When FeHP₂O₇ [P2₁/c, #14] is calculated with HSE06 hybrid DFT, the calculated least direct gap is 4.03 eV.

When Ba₂SmUO₆ [I4/m, #87] is calculated with HSE06 hybrid DFT (remark: 4f levels left out), the calculated least direct gap is 3.95 eV.

When K₂Zn₃F₈ [C2/m, #12] is calculated with HSE06 hybrid DFT, the calculated least direct gap is 6.89 eV.

When Cs₃Pu₂Br₅Cl₂ [I4/mmm, #139] is calculated with HSE06 hybrid DFT, the calculated least direct gap is 0.86 eV.

We ran HSE06 hybrid DFT on Cs₂KGaP₂ [Ibam, #72] and found that its calculated least direct gap is 1.87 eV and its calculated band gap with spin-orbit coupling is 1.81 eV.

We ran HSE06 hybrid DFT on SrInAs [P3m1, #156] and found that its calculated least direct gap is 0.72 eV and its calculated band gap with spin-orbit coupling is 0.57 eV.

We ran HSE06 hybrid DFT on CaMgSc4O8 [R3m] and found that its calculated least direct gap is 5.65 eV and its calculated band gap with spin-orbit coupling is 5.65 eV.

When HfSiF₈ [Cccm, #66] is calculated with r²SCAN+rVV10, the calculated least direct gap is 6.68 eV.

We ran HSE06 hybrid DFT on ordered Ga₀.₅Al₀.₅I₂ [P2₁/c, #14] and found that its calculated least direct gap is 3.88 eV, its density is 3.60 g/cm³ and its energy above competing phases is -22 meV/atom.

We ran r²SCAN+rVV10 on C₁₆H₁₄MnN₈ [P2₁/c, #14] and found that its calculated least direct gap is 2.23 eV.

We ran HSE06 hybrid DFT on C10H10ClNO4 [P21/m] and found that its calculated least direct gap is 4.01 eV and its calculated band gap with spin-orbit coupling is 3.98 eV.

We ran HSE06 hybrid DFT on Cm3Re2O10 [C2/m] and found that its calculated least direct gap is 1.36 eV.

We ran HSE06 hybrid DFT on La₆RhO₁₂ [R3̄, #148] and found that its calculated least direct gap is 1.48 eV.

We ran HSE06 hybrid DFT on zinc-blende BePo and found that its calculated least direct gap is 2.46 eV.

When Ba3Dy2O6 [I4/mmm] is calculated with HSE06 hybrid DFT (remark: 4f levels left out), the calculated least direct gap is 4.07 eV and the calculated band gap with spin-orbit coupling is 4.08 eV.

When ZrSnNb₂(PO₄)₆ [R3, #146] is calculated with r²SCANh, the calculated least direct gap is 4.55 eV, the calculated band gap with spin-orbit coupling is 4.51 eV, the density is 3.25 g/cm³ and the energy above competing phases is 1 meV/atom.

We ran HSE06 hybrid DFT on LiMgAsO4 [Cmcm] and found that its calculated least direct gap is 5.50 eV and its calculated band gap with spin-orbit coupling is 5.45 eV.

We ran HSE06 hybrid DFT on Fr₂CrS₂ [Ibam, #72] and found that its calculated least direct gap is 2.35 eV and its calculated band gap with spin-orbit coupling is 2.25 eV.

We ran HSE06 hybrid DFT on Li2Mg3Ge2Se8 [Pc] and found that its calculated least direct gap is 2.75 eV and its calculated band gap with spin-orbit coupling is 2.66 eV.

When FeAlO3 [Pna21] is calculated with HSE06 hybrid DFT, the calculated least direct gap is 3.83 eV.

We ran HSE06 hybrid DFT on Sr₂Zr₃O₈ [C2/m, #12] and found that its calculated least direct gap is 5.70 eV.

We ran HSE06 hybrid DFT on Cs₁₁La₁₃N₂Se₆S₁₇ [Pm, #6] and found that its calculated least direct gap is 2.10 eV.

When scheelite-type DyNbO₄ is calculated with HSE06 hybrid DFT (remark: 4f levels left out), the calculated least direct gap is 5.64 eV. Experimentally, DyNbO4 (C2/c) has an optical gap of 4.93 eV (from a fit with excitons, not a Tauc plot, at room temperature, by diffuse reflectance, on a powder).

We ran r2SCAN meta-GGA on EuIr₂P₂ [P3₂21, #154] and found that its calculated least direct gap is 0.31 eV and its calculated band gap with spin-orbit coupling is 0.17 eV.

When C₃₂H₂₈CaO₁₄PbS₄ [C2/m, #12] is calculated with r²SCAN+rVV10, the calculated least direct gap is 2.66 eV and the calculated band gap with spin-orbit coupling is 2.60 eV.

When Na3Ni3AsO8 [P-1] is calculated with HSE06 hybrid DFT, the calculated least direct gap is 1.76 eV.

We ran HSE06 hybrid DFT on ordered In₀.₅Al₀.₅N [P1, #1] and found that its calculated least direct gap is 2.32 eV and its calculated band gap with spin-orbit coupling is 2.32 eV. Experiment gives In0.5Al0.5N (alloy, wurtzite, P63mc) an optical gap of 2.56 eV (film, sputtered on sapphire, degenerate n-type 10^20-10^21 cm-3, Burstein-Moss shifted).

When CuCrP₂Se₆ [C2, #5] is calculated with HSE06 hybrid DFT, the calculated least direct gap is 1.58 eV.

We ran r2SCAN meta-GGA on Na2Mg(SeO4)2·2H2O [P-1] and found that its calculated least direct gap is 4.67 eV.

When Ca₄Ti₄O₁₁ [Pm, #6] is calculated with r²SCAN+U, the calculated least direct gap is 0.53 eV.

We ran HSE06 hybrid DFT on C13H11N3O5 [P21] and found that its calculated least direct gap is 3.27 eV and its calculated band gap with spin-orbit coupling is 3.27 eV.

When CaPb₂S₃ [Immm, #71] is calculated with HSE06 hybrid DFT, the calculated least direct gap is 1.99 eV, the calculated band gap with spin-orbit coupling is 1.27 eV and the calculated least direct gap with spin-orbit coupling is 1.27 eV.